Simulation summary

1. black arsenic (As): r2SCAN+rVV10 isochoric heat capacity (50 K) 8.2 J/(mol K), isochoric heat capacity (100 K) 15.9 J/(mol K), isochoric heat capacity (200 K) 21.9 J/(mol K), isochoric heat capacity (298 K) 23.5 J/(mol K), isochoric heat capacity (600 K) 24.6 J/(mol K), isochoric heat capacity (1000 K) 24.8 J/(mol K); vs experimental value: As (R-3m): heat capacity = 24.6 J/(mol K) (298.15 K, evaluated compilation)
2. rhombohedral F6FeIn (#148): r2SCAN+U isochoric heat capacity (50 K) 33.6 J/(mol K), isochoric heat capacity (100 K) 84.0 J/(mol K), isochoric heat capacity (200 K) 141.6 J/(mol K), isochoric heat capacity (298 K) 167.2 J/(mol K), isochoric heat capacity (600 K) 190.4 J/(mol K), isochoric heat capacity (1000 K) 196.0 J/(mol K)
3. orthorhombic Rb3S4Ta (#62): r2SCAN+rVV10 isochoric heat capacity (50 K) 92.8 J/(mol K), isochoric heat capacity (100 K) 140.0 J/(mol K), isochoric heat capacity (200 K) 173.6 J/(mol K), isochoric heat capacity (298 K) 185.6 J/(mol K), isochoric heat capacity (600 K) 196.0 J/(mol K), isochoric heat capacity (1000 K) 198.4 J/(mol K)
4. tetragonal GaO6RuSb (#102): DFT (r2SCAN) isochoric heat capacity (50 K) 13.5 J/(mol K), isochoric heat capacity (100 K) 54.0 J/(mol K), isochoric heat capacity (200 K) 121.5 J/(mol K), isochoric heat capacity (298 K) 161.1 J/(mol K), isochoric heat capacity (600 K) 204.3 J/(mol K), isochoric heat capacity (1000 K) 216.9 J/(mol K)
5. rhombohedral magnesium indium selenide (MgIn2Se4) (#166): r2SCAN+rVV10 isochoric heat capacity (50 K) 65.1 J/(mol K), isochoric heat capacity (100 K) 119.7 J/(mol K), isochoric heat capacity (200 K) 156.8 J/(mol K), isochoric heat capacity (298 K) 165.9 J/(mol K), isochoric heat capacity (600 K) 172.2 J/(mol K), isochoric heat capacity (1000 K) 173.6 J/(mol K)
6. monoclinic Se3V (#11): r2SCAN+rVV10 isochoric heat capacity (50 K) 31.2 J/(mol K), isochoric heat capacity (100 K) 62.8 J/(mol K), isochoric heat capacity (200 K) 86.8 J/(mol K), isochoric heat capacity (298 K) 93.2 J/(mol K), isochoric heat capacity (600 K) 98.0 J/(mol K), isochoric heat capacity (1000 K) 99.2 J/(mol K)
7. orthorhombic Au2BaS4Sn (#23): r2SCAN+rVV10 isochoric heat capacity (50 K) 83.2 J/(mol K), isochoric heat capacity (100 K) 128.0 J/(mol K), isochoric heat capacity (200 K) 170.4 J/(mol K), isochoric heat capacity (298 K) 184.8 J/(mol K), isochoric heat capacity (600 K) 196.0 J/(mol K), isochoric heat capacity (1000 K) 198.4 J/(mol K)
8. ZnMn3O7·3H2O (R-3): r2SCAN+U+rVV10 isochoric heat capacity (50 K) 28 J/(mol K), isochoric heat capacity (100 K) 94 J/(mol K), isochoric heat capacity (200 K) 220 J/(mol K), isochoric heat capacity (298 K) 298 J/(mol K), isochoric heat capacity (600 K) 392 J/(mol K), isochoric heat capacity (1000 K) 432 J/(mol K)
9. orthorhombic Al2F2O4Sn (#62): DFT (r2SCAN) isochoric heat capacity (50 K) 15.3 J/(mol K), isochoric heat capacity (100 K) 52.2 J/(mol K), isochoric heat capacity (200 K) 118.8 J/(mol K), isochoric heat capacity (298 K) 158.4 J/(mol K), isochoric heat capacity (600 K) 203.4 J/(mol K), isochoric heat capacity (1000 K) 216.0 J/(mol K)
10. tetragonal ditin(II) oxide sulfate (Sn2O(SO4)) (#114): DFT (r2SCAN) isochoric heat capacity (50 K) 45.6 J/(mol K), isochoric heat capacity (100 K) 81.6 J/(mol K), isochoric heat capacity (200 K) 120.8 J/(mol K), isochoric heat capacity (298 K) 144.0 J/(mol K), isochoric heat capacity (600 K) 178.4 J/(mol K), isochoric heat capacity (1000 K) 190.4 J/(mol K)
11. ZnP2N4 (R-3): DFT (r2SCAN) isochoric heat capacity (50 K) 7.7 J/(mol K), isochoric heat capacity (100 K) 29.4 J/(mol K), isochoric heat capacity (200 K) 70.0 J/(mol K), isochoric heat capacity (298 K) 100.1 J/(mol K), isochoric heat capacity (600 K) 144.9 J/(mol K), isochoric heat capacity (1000 K) 162.4 J/(mol K)
12. Sr2CaPtO6 (P21/c): DFT (r2SCAN) isochoric heat capacity (50 K) 43 J/(mol K), isochoric heat capacity (100 K) 98 J/(mol K), isochoric heat capacity (200 K) 170 J/(mol K), isochoric heat capacity (298 K) 203 J/(mol K), isochoric heat capacity (600 K) 236 J/(mol K), isochoric heat capacity (1000 K) 244 J/(mol K)
13. PbBrCl (Pnma): r2SCAN+rVV10 isochoric heat capacity (50 K) 41.4 J/(mol K), isochoric heat capacity (100 K) 61.5 J/(mol K), isochoric heat capacity (200 K) 70.8 J/(mol K), isochoric heat capacity (298 K) 72.9 J/(mol K), isochoric heat capacity (600 K) 74.4 J/(mol K), isochoric heat capacity (1000 K) 74.7 J/(mol K)
14. monoclinic calcium pyrotantalate (Ca2Ta2O7) (#12): DFT (r2SCAN) isochoric heat capacity (50 K) 38 J/(mol K), isochoric heat capacity (100 K) 97 J/(mol K), isochoric heat capacity (200 K) 172 J/(mol K), isochoric heat capacity (298 K) 210 J/(mol K), isochoric heat capacity (600 K) 253 J/(mol K), isochoric heat capacity (1000 K) 266 J/(mol K)
15. ZnAlVO4 (Imma): r2SCAN+U isochoric heat capacity (50 K) 9.8 J/(mol K), isochoric heat capacity (100 K) 37.1 J/(mol K), isochoric heat capacity (200 K) 92.4 J/(mol K), isochoric heat capacity (298 K) 125.3 J/(mol K), isochoric heat capacity (600 K) 159.6 J/(mol K), isochoric heat capacity (1000 K) 168.7 J/(mol K)
16. triclinic cupric tungstate (CuWO4) (#2): DFT (r2SCAN) isochoric heat capacity (50 K) 19.2 J/(mol K), isochoric heat capacity (100 K) 48.0 J/(mol K), isochoric heat capacity (200 K) 88.2 J/(mol K), isochoric heat capacity (298 K) 110.4 J/(mol K), isochoric heat capacity (600 K) 136.2 J/(mol K), isochoric heat capacity (1000 K) 144.6 J/(mol K)
17. orthorhombic technetium(IV) chloride (TcCl4) (#61): r2SCAN+rVV10 isochoric heat capacity (50 K) 35.5 J/(mol K), isochoric heat capacity (100 K) 71.0 J/(mol K), isochoric heat capacity (200 K) 103.0 J/(mol K), isochoric heat capacity (298 K) 113.5 J/(mol K), isochoric heat capacity (600 K) 122.0 J/(mol K), isochoric heat capacity (1000 K) 123.5 J/(mol K)
18. cubic Fe2NZr4 (#227): DFT (r2SCAN) isochoric heat capacity (50 K) 37.1 J/(mol K), isochoric heat capacity (100 K) 95.2 J/(mol K), isochoric heat capacity (200 K) 142.1 J/(mol K), isochoric heat capacity (298 K) 157.5 J/(mol K), isochoric heat capacity (600 K) 170.1 J/(mol K), isochoric heat capacity (1000 K) 172.9 J/(mol K)
19. trigonal O6PtRuSr (#149): DFT (r2SCAN) isochoric heat capacity (50 K) 33.3 J/(mol K), isochoric heat capacity (100 K) 76.5 J/(mol K), isochoric heat capacity (200 K) 138.6 J/(mol K), isochoric heat capacity (298 K) 173.7 J/(mol K), isochoric heat capacity (600 K) 208.8 J/(mol K), isochoric heat capacity (1000 K) 218.7 J/(mol K)
20. orthorhombic Fe2O5Zr (#63): r2SCAN+U isochoric heat capacity (50 K) 17.6 J/(mol K), isochoric heat capacity (100 K) 58.4 J/(mol K), isochoric heat capacity (200 K) 121.6 J/(mol K), isochoric heat capacity (298 K) 153.6 J/(mol K), isochoric heat capacity (600 K) 185.6 J/(mol K), isochoric heat capacity (1000 K) 194.4 J/(mol K)
21. monoclinic F8LaSb (#11): DFT (r2SCAN) isochoric heat capacity (50 K) 54 J/(mol K), isochoric heat capacity (100 K) 111 J/(mol K), isochoric heat capacity (200 K) 177 J/(mol K), isochoric heat capacity (298 K) 207 J/(mol K), isochoric heat capacity (600 K) 237 J/(mol K), isochoric heat capacity (1000 K) 245 J/(mol K)
22. hexagonal In2SeTe (#187): r2SCAN+rVV10 isochoric heat capacity (50 K) 46.8 J/(mol K), isochoric heat capacity (100 K) 76.8 J/(mol K), isochoric heat capacity (200 K) 92.8 J/(mol K), isochoric heat capacity (298 K) 96.4 J/(mol K), isochoric heat capacity (600 K) 98.8 J/(mol K), isochoric heat capacity (1000 K) 99.6 J/(mol K)
23. cubic dipotassium hexafluoronickelate (K2NiF6) (#225): r2SCAN+U isochoric heat capacity (50 K) 51.3 J/(mol K), isochoric heat capacity (100 K) 101.7 J/(mol K), isochoric heat capacity (200 K) 158.4 J/(mol K), isochoric heat capacity (298 K) 185.4 J/(mol K), isochoric heat capacity (600 K) 212.4 J/(mol K), isochoric heat capacity (1000 K) 219.6 J/(mol K)
24. Tb5O4(SeO3)2Cl3 (C2/m): DFT (r2SCAN) isochoric heat capacity (50 K) 102 J/(mol K), isochoric heat capacity (100 K) 218 J/(mol K), isochoric heat capacity (200 K) 346 J/(mol K), isochoric heat capacity (298 K) 408 J/(mol K), isochoric heat capacity (600 K) 470 J/(mol K), isochoric heat capacity (1000 K) 488 J/(mol K)